Sn3Ge6Si in R3m, #160 by DFT-PBEsol → calculated E_gap 0.0 eV
3R-MoS2, 2D sheet, 4L by HSE06@PBE → calculated E_gap 1.5 eV
YCo2Sn in Fm-3m, #225 by DFT-r2SCAN → calculated E_gap 0.0 eV
In2GaPAs2 in Imm2, #44 by PW91 → calculated E_gap 0.0 eV
Er2MgSe4 spinel by GW (G0W0 from r2SCAN) (remark: 4f levels left out) → calculated E_gap 3.1 eV
Bi2NiO6 in P4_2/mnm, #136 by r2SCAN+U → calculated E_gap 0.1 eV
beta-HgS in F-43m, #216 by HSE06+D3 → calculated E_gap 0.4 eV; vs experiment: HgS (F-43m): optical gap 0.54 eV (film, absorption edge from transmission and reflection)
TcBeGa2 in I4/mmm, #139 by DFT-r2SCAN → calculated E_gap 0.0 eV
NaTeO3 in R3, #146 by DFT-HSE06 → calculated E_gap 1.6 eV
PtZn in P4/mmm, #123, lattice fixed to that of NiZn by LDA (VWN) → calculated E_gap 0.0 eV
NiHg in R-3m by DFT-r2SCAN → calculated E_gap 0.0 eV
layered LiCrO2 in R-3m by r2SCAN+U → calculated E_gap 3.5 eV
TlF2 in P2_1/c, #14, start: r²SCAN by GW (G0W0 from r2SCAN) → calculated E_gap 4.2 eV
In2BP3 in I-4m2, #119 by DFT-PBEsol → calculated E_gap 0.2 eV
NaAlAsI in Fmmm, #69, (110) facet, 5.9 Å thick film by HSE06@PBE → calculated E_gap 1.4 eV
CaCdC2O6 in R-3, #148 by HSE06@PBE → calculated E_gap 5.5 eV